{"formula": "boron nitride", "sg": "P6₃/mmc", "xc": "GW (G₀W₀@r²SCAN)", "computed least direct gap [eV]": 6.31, "quasiparticle weight at valence top": 0.80, "quasiparticle weight at conduction bottom": 0.84, "measured": "BN (hexagonal (layered), P63/mmc): smallest direct gap = 6.42 eV (film, 300 K, photocurrent excitation spectroscopy)"}
{"formula": "Rb₂Pd₃S₄", "sg": "Fmmm", "xc": "HSE06", "computed least direct gap [eV]": 2.33, "computed band gap with spin-orbit coupling [eV]": 2.20}
{"formula": "Ba₂Sr₂La₂Cu₆O₁₃", "sg": "Fmm2", "xc": "r²SCAN+U", "computed least direct gap [eV]": 1.24}
{"formula": "BaSrHfS₄", "sg": "I4mm", "xc": "HSE06", "computed least direct gap [eV]": 1.74, "computed band gap with spin-orbit coupling [eV]": 1.50, "computed least direct gap with spin-orbit coupling [eV]": 1.68}
{"formula": "AsSe₂", "sg": "P2₁", "xc": "r2SCAN", "computed least direct gap [eV]": 1.09}
{"formula": "magnesium metaborate", "sg": "C222", "xc": "HSE06", "computed least direct gap [eV]": 7.97}
{"formula": "Tl₄HfS₄", "sg": "P1̄", "xc": "r²SCAN+rVV10", "computed least direct gap [eV]": 1.85, "computed band gap with spin-orbit coupling [eV]": 1.63}
{"formula": "SrCe3S6", "sg": "P21/m", "xc": "HSE06", "computed least direct gap [eV]": 0.12}
{"formula": "K₂ZnAt₄O₁₂·2H₂O", "sg": "C2", "xc": "r2SCAN", "computed least direct gap [eV]": 2.78, "computed band gap with spin-orbit coupling [eV]": 2.25, "computed least direct gap with spin-orbit coupling [eV]": 2.32}
{"formula": "Ca2NiSbO6", "sg": "P21/m", "xc": "HSE06", "computed least direct gap [eV]": 0.99}
{"formula": "ilmenite-type ZnMnO₃", "xc": "HSE06", "computed least direct gap [eV]": 3.37}
{"formula": "C8H7N3O3", "sg": "Cc", "xc": "HSE06", "computed least direct gap [eV]": 2.75, "computed band gap with spin-orbit coupling [eV]": 2.72}
{"formula": "Rb₄PoO", "sg": "Cmcm", "xc": "r²SCAN+rVV10", "computed least direct gap [eV]": 1.11, "computed band gap with spin-orbit coupling [eV]": 1.06}
{"formula": "Rb3PbMn2Br9", "sg": "P-3m1", "xc": "HSE06", "computed least direct gap [eV]": 4.02, "computed band gap with spin-orbit coupling [eV]": 3.14}
{"formula": "La4AcN5", "sg": "Immm", "xc": "HSE06", "computed least direct gap [eV]": 0.62, "computed band gap with spin-orbit coupling [eV]": 0.47, "computed least direct gap with spin-orbit coupling [eV]": 0.47}
{"formula": "Sc₂ZrO₅", "sg": "P2₁/c", "xc": "r2SCAN", "computed least direct gap [eV]": 4.38}
{"formula": "ReTeSCl₄", "sg": "I4̄", "xc": "HSE06", "computed least direct gap [eV]": 3.30, "computed band gap with spin-orbit coupling [eV]": 3.00, "computed least direct gap with spin-orbit coupling [eV]": 3.00}
{"formula": "Ba₃VO₅", "sg": "I4/mcm", "xc": "r²SCAN+U", "computed least direct gap [eV]": 1.09, "computed band gap with spin-orbit coupling [eV]": 1.04}
{"formula": "Gd3BiO4Br4", "sg": "Amm2", "xc": "r²SCAN+rVV10", "computed least direct gap [eV]": 3.94, "computed band gap with spin-orbit coupling [eV]": 3.43}
{"formula": "Sr4CuMn2O9", "sg": "P1", "xc": "HSE06", "computed least direct gap [eV]": 3.71}
{"formula": "Rb₅SbO₄F₂", "sg": "Amm2", "xc": "HSE06", "computed least direct gap [eV]": 4.62, "computed band gap with spin-orbit coupling [eV]": 4.62, "computed least direct gap with spin-orbit coupling [eV]": 4.62}
{"formula": "InSbF4", "sg": "P21/c", "xc": "HSE06", "computed least direct gap [eV]": 3.90, "computed band gap with spin-orbit coupling [eV]": 3.80, "computed least direct gap with spin-orbit coupling [eV]": 3.88}
{"formula": "Rb₂KBi", "sg": "P6₃/mmc", "xc": "HSE06", "computed least direct gap [eV]": 0.46, "computed band gap with spin-orbit coupling [eV]": 0.00}
{"formula": "P4S3I2", "sg": "I-42d", "xc": "r²SCAN+rVV10", "computed least direct gap [eV]": 2.17, "computed band gap with spin-orbit coupling [eV]": 2.12}